## ZrNb13N (P4/mmm), spin-orbit: if heavy
linear response in r²SCAN results
λ: 1.42

## ScS (P63/mmc)
linear response in r²SCAN results
λ: 0.47
experiment: ScS (rocksalt, Fm-3m): electron–phonon coupling constant 0.61 (ceramic, by McMillan's formula, specific heat with McMillan formula)